Computed values

At the r²SCAN+rVV10 level, monoclinic InSe [C2/m] shows a constant-volume heat capacity at 50 K of 22.0 J/(mol K), a constant-volume heat capacity at 100 K of 37.2 J/(mol K), a constant-volume heat capacity at 200 K of 46.0 J/(mol K), a constant-volume heat capacity at 298 K of 48.0 J/(mol K), a constant-volume heat capacity at 600 K of 49.4 J/(mol K) and a constant-volume heat capacity at 1000 K of 49.8 J/(mol K). Experiment gives InSe (phase not stated) a heat capacity of 49.75 J/(mol K) (298.15 K).
At the PET-OMAD-S (machine-learned potential) level, cotunnite-type Br$_{2}$Pb [Pnma] (at 4 gigapascals) shows a lowest optical-branch frequency at the BZ center (negative for an imaginary mode) of 25.80 cm^-1, a directionally averaged linear coefficient of thermal expansion (CTE) at 300 K of 17.83 ppm/K, an average Grüneisen parameter at 300 K of 1.672, a heat capacity C$_{p}$ at 300 K of 75.42 J/(mol K) and an entropy S at T = 298.15 K of 146.16 J/(mol K). Measurements on Br2Pb (C23, Pnma) at ambient pressure find a standard entropy of 161.4 J/(mol K) (298 K). Measurements on Br2Pb (Pnma) at ambient pressure find a heat capacity of 80.1 J/(mol K) (298.15 K, evaluated compilation).
According to r2SCAN meta-GGA, Zr6GaP2 [P-62m] has an E_above_hull of 48 meV per atom, an energy of cohesion of 5.81 eV atom⁻¹, a total DOS at the Fermi energy of 0.25 per eV per atom, an unenhanced Sommerfeld coefficient γ of 5.40 mJ/(mol K²) and a ρ of 6.47 g cm⁻³.
According to r2SCAN meta-GGA, LaAg2Al4 [Cmmm] has an E_above_hull of 112 meV per atom, an energy of cohesion of 3.68 eV atom⁻¹, a total DOS at the Fermi energy of 0.44 per eV per atom, an unenhanced Sommerfeld coefficient γ of 7.35 mJ/(mol K²) and a ρ of 5.48 g cm⁻³.